Simulation summary

| Crystal | Space group | Case | experiment | Theory | Remark | Volume [Å³/atom] |
|---|---|---|---|---|---|---|
| monoclinic strontium trisulfide | Pc, no. 7 | - | - | r2SCAN | - | 25.2 |
| rhombohedral molybdenum(IV) sulfide | - | +1% strain applied along the [1-100] axis | unstrained MoS2 (R3m): volume = 17.61 Å³/atom (diffraction) | GFN1-xTB (tight binding) | doubtful: it relaxed to a cell whose proportions differ from the given one's by over 8% | 17.9 |
| tetragonal ordered CaCd0.25Hg0.75Ge | I-42m, no. 121 | - | - | PET-OMat-S (machine-learned potential) | - | 24.6 |
| Rb2Na3H5 | C2/m | - | - | r2SCAN | - | 18.8 |
| tetragonal Pd5Mg2P2 | P4/mmm, no. 123 | - | - | r2SCAN | - | 15.3 |
| monoclinic ReWS2Te2 | Cm, no. 8 | at 4 GPa | - | LDA | - | 19.5 |
| monoclinic Rh3SrP2 | C2/m, no. 12 | - | - | r2SCAN | - | 16.1 |
| monoclinic RhSiS | P21/c, no. 14 | - | - | PBEsol | - | 15.2 |
| monoclinic NpBeCsTe3 | P21/m, no. 11 | - | - | r2SCAN+rVV10 | - | 37.1 |
| tetragonal Ga2Ba4NaB8O18Br3 | P42nm, no. 102 | - | - | r2SCAN | - | 14.4 |
| La2Pt2Pd4B | I4/mmm | -2% biaxial strain in the (001) plane | - | r2SCAN | - | 17.2 |
| cobalt triantimonide skutterudite | - | at 0.5 GPa | CoSb3 (Im-3) at ambient pressure: volume = 23.69 Å³/atom (diffraction) | LDA | - | 22.4 |
| orthorhombic ordered Mg0.25Zn0.75S0.5Se0.5 | Amm2, no. 38 | - | - | r2SCAN+rVV10 | - | 21.7 |
| La3Ge3Si2 | Cmcm | - | - | r2SCAN | - | 24.2 |
| monoclinic BiLaSbO6 | P21/c, no. 14 | - | - | r2SCAN+rVV10 | - | 13.9 |
| monoclinic ordered Zr0.75Ti1.25Si | Pm, no. 6 | - | - | PBEsol | - | 16.6 |